Formula; Symmetry; Case; Functional; Remark; Result; lab value
crystalline HfAlN2/a-ZrO2, with 2 interfacial O atoms per nm²; -; -; r2SCAN with HSE06 band edges; "a learned potential made the glass; doubtful"; hole Schottky barrier 4.405 eV; -
K2PdBrF3; Amm2; -; HSE06; -; calculated energy gap 2.57 eV; -
SrHOI; #62; -; vdW-DF-cx; -; calculated energy gap 3.83 eV; -
NaCuHfSe3; Pnma; -; Boltzmann equation in the hybrid HSE06; -; "off-diagonal fraction κ_OD/κ_L at 300 K from phonon Boltzmann transport at the HSE06 level 13.00 %; HSE06-BTE average phonon linewidth normalized by frequency at 300 K 4.90 %; directionally averaged HSE06 κ_L at 300 K 1.26 W/mK"; -
calcium magnesium platinum germanide (Ca2MgPt2Ge3); #8; -; r2SCAN; -; "bare conduction-electron plasma energy E_p 3.80 eV; lowest of the three principal unscreened plasma energies 2.94 eV; ħω of the lowest plasmon 14.37 eV; solar absorptivity of the opaque material 46 %; visible light transmittance of a 10 nm film 29 %; energy width ΔE of the hyperbolic window 0.00 eV"; -
Ti-Co-Ga compound Ti2CoGa3; #194; -; r2SCAN; -; "CIELAB lightness 78; a* value -1; color parameter b* 4; C* (CIELAB color) 4"; -
Al2SiO5; #136; -; HSE06; -; calculated direct band gap 5.25 eV; Al2SiO5 (Pnma): band gap 9.1 eV (single crystal, XPS valence edge plus core-level electron energy loss onset)
YBiSe3; P21/m; at 600 K; r2SCAN+rVV10; -; "lattice thermal conductivity κ_L of an individual 100 nm crystallite along the a axis 0.52 W/mK; grain-interior phonon thermal conductivity parallel to b at 100 nm grain size 1.1 W/mK; lattice thermal conductivity κ_L of an individual 100 nm crystallite along the c axis 0.48 W/mK"; -
AlN(11-20) [P63mc] on top of Cu3NbS4(110) [P-43m]; -; -; r2SCAN+rVV10; -; "separation work 0.90 J/m2; shortest interatomic distance across the interface 1.91 Å; interfacial dipole energy -0.23 eV"; -
KSmF4; Pnma; at 300 K; r2SCAN; -; "Λ_median of heat-carrying phonons 15 nm; median v_g (heat carriers) 2.4 km s⁻¹; median heat-carrier lifetime 5.9 ps"; -
lanthanum gold oxide (LaAuO3); #11; -; r2SCAN shifted to the HSE06 gap; -; "zero-frequency electronic refractive index 2.18; ε_∞ 4.74; index of refraction at 589 nm 2.25; birefringence in the long-wavelength limit 0.221; optical birefringence at 589 nm 0.260; Abbe number V_d 21"; -
C20H34N2NiO4P2S4; P-1; -; r2SCAN+rVV10; -; volume per atom 10.0 Å³ per atom; -